Table 5. Ionization potential of some elements
Element	IE (eV)
thorium	6.31
barium	5.21
krypton	14.00
thallium	6.11